Q: What does r²SCAN give for LaCo2SiGe (I4mm)?
A: The DOS within ~0.2 eV of EF is 0.640 states/eV per atom.

Task: estimate the PBEsol result for Pt1 Ti5 (#65) (+3% uniaxial deformation along [010], cell otherwise fixed).
Answer: DOS within ~0.2 eV of EF 1.264 states/eV per atom, elastic strain energy 7.505 meV/atom and tension-positive uniaxial stress 5.787 GPa

Q: What does PBEsol give for a (110) slab of Au1 Ru2 Y3 (#123) (9.6 Å thick)?
A: The DOS within ~0.2 eV of EF is 0.819 states/eV per atom.

Q: What does LDA give for Al5 Pt1 Ti1 (#123)?
A: The DOS within ~0.2 eV of EF is 0.488 states/eV per atom.

Q: What does r2SCAN+rVV10 give for TaMo2W3Al2 (C2) (-1.5% biaxial strain in the (001) plane, other dimensions held)?
A: The DOS within ~0.2 eV of EF is 0.281 states/eV per atom.

Q: What does PBEsol give for Ag2 La1 Si2 (#139)?
A: The DOS within ~0.2 eV of EF is 0.260 states/eV per atom.

Task: estimate the HSE12s result for As1 Ga2 N4 Sb3 (#160).
Answer: DOS within ~0.2 eV of EF 0.222 states/eV per atom

In experiments on unstrained FeS (P-62c), the ordered moment is 3.21 μB (for Fe).
Q: What does LDA give for FeS (P-6m2) (on the lattice of TiS)?
A: The DOS within ~0.2 eV of EF is 0.883 states/eV per atom, the ⟨vF⟩ is 3.462 10⁵ m/s, the near-EF spin polarization is -14.50 % and the maximum atom-resolved spin moment is 2.397 Bohr magnetons.

Q: What does HSEsol give for RuPtRhAl (F-43m) (remark: doubtful: the average over energy may be far from the value at the Fermi level itself, and can even change the other way)?
A: The DOS within ~0.2 eV of EF is 1.108 states/eV per atom.

Q: What does r²SCAN give for Ag1 Mo1 (#38)?
A: The DOS within ~0.2 eV of EF is 0.601 states/eV per atom.

Q: What does r²SCAN give for Hf3 In3 Ir1 Pd1 (#174) (ε_biax = -1% in the (11-20) plane)?
A: The DOS within ~0.2 eV of EF is 0.371 states/eV per atom and the average in-plane stress (tensile positive) is -2.054 GPa.

Task: estimate the HSE12s+SOC result for C1 Ge1 La1 Pd1 (#129).
Answer: DOS within ~0.2 eV of EF 0.299 states/eV per atom

Task: estimate the HISS result for a (110) slab of Co2 Pt1 (#139) (7.4 Å thick).
Answer: DOS within ~0.2 eV of EF 0.267 states/eV per atom, near-EF spin polarization -27.10 % and maximum atom-resolved spin moment 2.372 Bohr magnetons

Q: What does WC give for In2Sn5 (R-3m) (remark: doubtful)?
A: The DOS within ~0.2 eV of EF is 0.442 states/eV per atom.

Task: estimate the PBEsol result for Mn1 Rh5 (#65).
Answer: DOS within ~0.2 eV of EF 1.104 states/eV per atom, near-EF spin polarization 28.92 % and maximum atom-resolved spin moment 2.670 Bohr magnetons

Q: What does PBEsol give for Co4 Fe3 Sn1 (#123)?
A: The DOS within ~0.2 eV of EF is 0.900 states/eV per atom, the near-EF spin polarization is -59.51 %, the maximum atom-resolved spin moment is 2.770 Bohr magnetons, the magnetocrystalline anisotropy energy (positive for an easy axis) is -0.013 meV/atom, the K_MCA (> 0 for an easy axis) is -0.174 MJ/m³ and the orbital magnetic moment μL of the most magnetic species is 0.061 Bohr magnetons.